Calculated properties

## monoclinic O5 Sr1 U1 Zn1 in C2/c, #15
r2SCAN results
electron DOS mass m<sub>de</sub>: 38 m_e
N<sub>C</sub> (300 K): 6e+21 cm^-3
gap to the next-higher conduction band: 0.00 eV
effective hole mass: 1.5 m_e
density-of-states mass m<sub>d</sub>* for holes: 2.1 m_e
effective density of states in the valence band at 300 K: 7.4e+19 cm^-3

## tetragonal Ba1 Pt2 Zn2 in I4/mmm, #139, at 3 gigapascals
r2SCAN results
minimum optical phonon frequency ω<sub>min</sub> at the Γ point (imaginary modes negative): 62.83 cm^-1

## cubic Ni7 Pt1 in Fm-3m, #225
r2SCAN results
formation enthalpy: -0.04 eV per atom

## bixbyite holmium sesquioxide
r2SCAN results
K<sub>0</sub>: 159 GPa
measured: bulk modulus = 155 GPa (powder, equation of state)

## orthorhombic C1 Co1 Y2 in Cmcm, #63
r2SCAN results
formation enthalpy: -0.17 eV per atom

## tetragonal Ag3 Cu5 in P4/mmm, #123
r2SCAN results
Bader volume averaged over Cu sites: 11.8 Å^3
Bader volume averaged over Ag sites: 16.7 Å^3

## tetragonal Au3 Fe1 in P4/mmm, #123
r2SCAN results
average interband ε₂ between 800 and 2500 nm: 47

## SrAg2Al2 in I4/mmm
r2SCAN results
reflectance at 450 nm: 63 %
reflectance at 550 nm: 73 %
reflectance at 633 nm: 71 %
reflectance at 650 nm: 71 %

## monoclinic Co4 Ge4 Ti1 Zr3 in Pm, #6, uniaxial [100] strain of +1.6%
r2SCAN results
DOS near E<sub>F</sub> (about ±0.4 eV): 0.678 states/eV per atom
E<sub>strain</sub>: 2.335 meV atom⁻¹
σ<sub>uniaxial</sub> (tensile > 0): 3.243 GPa

## ZnCrO4 in Cmcm
HSE06 results
computed minimum vertical gap between the valence and conduction bands: 3.38 eV

## RbBaBr3 in Pnma
r2SCAN+rVV10 results
a-axis hole effective mass: 1.6 m_e
m<sub>h</sub>* (∥ b): 4.9 m_e
c-axis hole effective mass: 12 m_e

## tetragonal Ca1 Pd1 Te1 in I4<sub>1</sub>md, #109
PBEsol results
minimum optical phonon frequency ω<sub>min</sub> at the Γ point (imaginary modes negative): 38.51 cm^-1

## TiVCrFe in P4mm
r2SCAN results
Curie temperature: 1370 K
mean-field ordering temperature: 1940 K
Weiss temperature: -2440 K
total magnon bandwidth W<sub>mag</sub>: 962 meV

## rhombohedral F6 K1 Si1 in R-3m, #166
HSE06 results
computed band-gap energy: 0.42 eV

## trigonal Bi2 In2 Se5 in P-3m1, #164, (0001) plane strained biaxially by -1.5%
SevenNet-0+D3(BJ) (machine-learned potential) results
minimum optical phonon frequency ω<sub>min</sub> at the Γ point (imaginary modes negative): 22.87 cm^-1

## RbYS2 in R-3m, electrons
HSE06+SOC results
thermopower S with 1e+18 carriers/cm³ at 600 K: -622 uV/K
thermopower S with 1e+19 carriers/cm³ at 600 K: -424 uV/K
thermopower S with 1e+20 carriers/cm³ at 600 K: -232 uV/K
thermopower S with 1e+21 carriers/cm³ at 600 K: -80 uV/K

## orthorhombic dichromium pentoxide (Cr<sub>2</sub>O<sub>5</sub>) in Cmcm, #63
r2SCAN+U+rVV10 shifted to the HSE06 gap results
refractive index n<sub>a</sub> at 589 nm: 2.24
n<sub>b</sub>(589 nm): 2.25
n (E ∥ c, λ = 589 nm): 2.32

## orthorhombic Ga1 La1 O1 S2 in Pbcm, #57
r2SCAN results
Bader volume averaged over La sites: 19.7 Å^3
Bader volume averaged over Ga sites: 10.0 Å^3
Bader volume averaged over O sites: 12.7 Å^3
Bader volume averaged over S sites: 25.2 Å^3

## orthorhombic SrSn(010)/cubic ZnSe(110) interface
r2SCAN+rVV10 with HSE06 band edges results
remark: this method failed a lab check: a barrier's change between two metals on one substrate
φ<sub>Bn</sub>: 0.351 eV
φ<sub>Bp</sub>: 1.99 eV

## monoclinic Fr2 Np2 O7 in C2/m, #12
r2SCAN results
B/G: 2.70
longitudinal speed of sound: 3.15 km/s
sound velocity v<sub>T</sub> (shear mode): 1.57 km/s
Debye-averaged speed of sound: 1.76 km/s
T<sub>Debye</sub>: 192 K
minimum phonon thermal conductivity: 0.47 W/(m K)

## monoclinic Ir1 Na5 O6 in C2/m, #12, 193Ir Mössbauer spectroscopy
r2SCAN results
iridium isomer shift referenced to metallic iridium: 1.57 mm/s

## cubic Fr1 Se3 U1 in Pm-3m, #221
r2SCAN+rVV10 results
computed minimum vertical gap between the valence and conduction bands: 0.62 eV
computed SOC-corrected band gap: 0.31 eV

## rhombohedral Eu2 Re6 S11 in R-3c, #167
r2SCAN results
site-resolved magnetic moment (Eu): 6.86 Bohr magnetons

## tetragonal Au2 Ca1 F8 in I422, #97
r2SCAN results
hull distance: 15 meV atom⁻¹
crystal binding energy relative to isolated atoms: 3.51 eV per atom
crystal density: 5.87 g/cc
spin-orbit-corrected formation energy per atom: -2.080 eV per atom